{"formula": "wolframite-type ZnWO4", "xc": "r2SCAN", "vibrational entropy S_vib at T = 50 K [J/(mol K)]": 7.8, "vibrational entropy S_vib at T = 100 K [J/(mol K)]": 30.0, "vibrational entropy S_vib at T = 200 K [J/(mol K)]": 76.8, "vibrational entropy S_vib at T = 298 K [J/(mol K)]": 117.0, "vibrational entropy S_vib at T = 600 K [J/(mol K)]": 205.2, "vibrational entropy S_vib at T = 1000 K [J/(mol K)]": 277.2, "measured": "standard entropy = 119.3 J/(mol K) (298.15 K, evaluated compilation)"}
{"formula": "NbSn3", "sg": "Imm2", "xc": "r2SCAN", "ΔE_hull [meV per atom]": 129, "crystal binding energy relative to isolated atoms [eV per atom]": 4.01, "total density of states (TDOS) at EF [per eV per atom]": 0.40, "bare Sommerfeld coefficient [mJ/(mol K²)]": 3.76, "density [g/cm3]": 7.96, "heat of formation with spin-orbit effects included [eV per atom]": 0.044}
{"formula": "AgMg2InSe4", "sg": "I-42m", "xc": "r2SCAN+rVV10", "Cv (T = 50 K) [J/(mol K)]": 74.4, "Cv (T = 100 K) [J/(mol K)]": 130.4, "Cv (T = 200 K) [J/(mol K)]": 175.2, "Cv (T = 298 K) [J/(mol K)]": 187.2, "Cv (T = 600 K) [J/(mol K)]": 196.8, "Cv (T = 1000 K) [J/(mol K)]": 198.4}
{"formula": "K2NaInAs2", "sg": "Ibam", "xc": "r2SCAN+rVV10", "Cv (T = 50 K) [J/(mol K)]": 63.0, "Cv (T = 100 K) [J/(mol K)]": 113.4, "Cv (T = 200 K) [J/(mol K)]": 138.6, "Cv (T = 298 K) [J/(mol K)]": 144.6, "Cv (T = 600 K) [J/(mol K)]": 148.2, "Cv (T = 1000 K) [J/(mol K)]": 149.4}
{"formula": "BeAl2O4", "sg": "Pnma", "xc": "harmonic phonons in HSE06 (as a correction to r2SCAN's)", "HSE06 vibrational entropy S_vib at 298 K [J/(mol K)]": 65.1, "CV (298 K, harmonic, HSE06) [J/(mol K)]": 103.6, "first phononic band gap edge ratio ω_top/ω_bottom from HSE06 (1 when there is no gap)": 1, "HSE06 hybrid-functional frequency of the top Gamma-point mode excluding the LO shift [cm-1]": 975, "largest imaginary phonon frequency (HSE06, given as negative, 0 if none) [cm-1]": 0, "wavenumber of the lowest-lying q = 0 optical phonon at the HSE06 level (negative for an unstable mode) [cm-1]": 161, "measured": "standard entropy = 66.3 J/(mol K) (chrysoberyl, 298.15 K), heat capacity = 105.4 J/(mol K) (chrysoberyl, 298.15 K)"}
{"formula": "Cs6Hg2Cl", "sg": "P21/c", "xc": "r2SCAN", "ΔE_hull [meV per atom]": 42, "crystal binding energy relative to isolated atoms [eV per atom]": 1.27, "total density of states (TDOS) at EF [per eV per atom]": 0.32, "bare Sommerfeld coefficient [mJ/(mol K²)]": 6.75, "density [g/cm3]": 3.43}
{"formula": "CdIn2SnO6", "sg": "R-3", "xc": "r2SCAN", "lowest zone-center optical phonon frequency (negative if imaginary) [cm-1]": 89.38, "αV/3 (300 K) [ppm/°C]": 4.505, "Grüneisen parameter at 300 K": 0.764, "molar heat capacity at constant pressure and 300 K [J/(mol K)]": 199.8, "entropy at 298.15 K [J/(mol K)]": 216.4}
{"formula": "La5SnSb4", "sg": "I4/m", "xc": "r2SCAN+rVV10", "ΔE_hull [meV per atom]": 62, "crystal binding energy relative to isolated atoms [eV per atom]": 4.92, "total density of states (TDOS) at EF [per eV per atom]": 0.49, "bare Sommerfeld coefficient [mJ/(mol K²)]": 11.5, "density [g/cm3]": 6.20, "heat of formation with spin-orbit effects included [eV per atom]": -1.352}
{"formula": "NbSiSe", "sg": "P4/nmm", "xc": "PBEsol+DMFT", "Sommerfeld constant [mJ/(mol K²)]": 3.303}
{"formula": "Ba3Sn2N2", "sg": "P2_1/m", "xc": "r2SCAN+rVV10", "ΔE_hull [meV per atom]": 72, "crystal binding energy relative to isolated atoms [eV per atom]": 4.06, "total density of states (TDOS) at EF [per eV per atom]": 0.18, "bare Sommerfeld coefficient [mJ/(mol K²)]": 2.94, "density [g/cm3]": 5.62, "heat of formation with spin-orbit effects included [eV per atom]": -0.751}
{"formula": "Ag3InGa2", "sg": "Pmmn", "xc": "r2SCAN", "ΔE_hull [meV per atom]": 62, "crystal binding energy relative to isolated atoms [eV per atom]": 2.76, "total density of states (TDOS) at EF [per eV per atom]": 0.31, "bare Sommerfeld coefficient [mJ/(mol K²)]": 4.38, "density [g/cm3]": 8.77}
{"formula": "Sn3P4", "sg": "P-43m", "xc": "r2SCAN", "lowest zone-center optical phonon frequency (negative if imaginary) [cm-1]": 77.60, "αV/3 (300 K) [ppm/°C]": 5.504, "Grüneisen parameter at 300 K": 0.536, "molar heat capacity at constant pressure and 300 K [J/(mol K)]": 158.69, "entropy at 298.15 K [J/(mol K)]": 217.42}
{"formula": "Ag2Au6Zn", "sg": "P4_2/mnm", "xc": "r2SCAN", "ΔE_hull [meV per atom]": 17, "crystal binding energy relative to isolated atoms [eV per atom]": 3.17, "total density of states (TDOS) at EF [per eV per atom]": 0.27, "bare Sommerfeld coefficient [mJ/(mol K²)]": 5.67, "density [g/cm3]": 15.81, "heat of formation with spin-orbit effects included [eV per atom]": -0.088}
{"formula": "NiAs-type MgSe", "sg": "P6_3/mmc", "xc": "LDA", "entropy at 298.15 K [J/(mol K)]": 63.20, "measured": "MgSe (rock salt, Fm-3m): standard entropy = 62.76 J/(mol K) (298 K)"}
{"formula": "half-Heusler TbNiSb", "xc": "r2SCAN", "Cv (T = 50 K) [J/(mol K)]": 25.5, "Cv (T = 100 K) [J/(mol K)]": 54.0, "Cv (T = 200 K) [J/(mol K)]": 68.7, "Cv (T = 298 K) [J/(mol K)]": 72.0, "Cv (T = 600 K) [J/(mol K)]": 74.1, "Cv (T = 1000 K) [J/(mol K)]": 74.7}
{"formula": "Fr6At2Br3", "sg": "C2/m", "xc": "r2SCAN+rVV10", "ΔE_hull [meV per atom]": 76, "total density of states (TDOS) at EF [per eV per atom]": 0.19, "bare Sommerfeld coefficient [mJ/(mol K²)]": 4.8, "density [g/cm3]": 4.99, "heat of formation with spin-orbit effects included [eV per atom]": -1.542}